Computed values

According to an estimate of Ce³⁺'s light (PBEsol ΔSCF and a learned potential's force constants), BaCa3Mg8N8 (space group P-3m1, No. 164) has an estimated Stokes shift of Ce³⁺ of 0.29 eV and an estimated width of each of Ce³⁺'s two emission bands at 300 K of 221 meV. At the an estimate of Ce³⁺'s light (PBEsol ΔSCF and a learned potential's force constants) level, CaZn(CO3)2 (space group P-4, No. 81) shows an estimated Stokes shift of Ce³⁺ of 0.32 eV and an estimated width of each of Ce³⁺'s two emission bands at 300 K of 241 meV.